First-principles data

Calculations on tetragonal CsAuCl3 perovskite in I4/mmm, no. 139 with DFT-r2SCAN yield an average volume per atom of 31 Å^3/atom. Measurements on CsAuCl3 (I4/mmm) find a volume of 30.49 Å³/atom (diffraction).
Calculations on C5H11NO5 in Cc with r2SCAN+rVV10 yield an average volume per atom of 8 Å^3/atom. Measurements on it find a volume of 8.36 Å³/atom (122 K, diffraction).
Calculations on Nd2InAl intermetallic in P4/mmm, no. 123 with PET-OMat-S (machine-learned potential) yield an average volume per atom of 28 Å^3/atom.
With SCAN+rVV10, we obtain for MoCd6 intermetallic in Fm-3m, no. 225 an average volume per atom of 21 Å^3/atom.
With r2SCAN+U, we obtain for zinc vanadium fluoride (ZnVF6) in C2/m, no. 12 an average volume per atom of 13 Å^3/atom.
Calculations on KNa2POS3 in Cm, no. 8 with DFT-HSE06 yield an average volume per atom of 22 Å^3/atom.
Calculations on La2InAlO6 in P21/c with DFT-r2SCAN yield an average volume per atom of 12 Å^3/atom.
Calculations on InCrFBrCl in Pmm2 (no spin) with DFT-PBEsol yield an average volume per atom of 19 Å^3/atom.
Calculations on Zr4Ag3Au5 intermetallic in I4mm, no. 107 with EAM (force field) (remark: doubtful: it relaxed to a cell whose proportions differ from the given one's by over 8%) yield an average volume per atom of 20 Å^3/atom.
With vdW-DF3-opt2, we obtain for VH in Cccm an average volume per atom of 8 Å^3/atom.
Calculations on molybdenum aluminum gallium antimonide (Mo3AlGa2Sb3) in Fmm2, no. 42 (-1.6% biaxial strain in the (100) plane) with DFT-HSE06 yield an average volume per atom of 16 Å^3/atom.
Calculations on Mn2Ga5 intermetallic in P4/mbm, no. 127 (at 6 GPa) with PET-OMat-S (machine-learned potential) yield an average volume per atom of 14 Å^3/atom. Experimentally, Mn2Ga5 (P4/mbm) at ambient pressure has a volume of 15.19 Å³/atom (293 K, diffraction).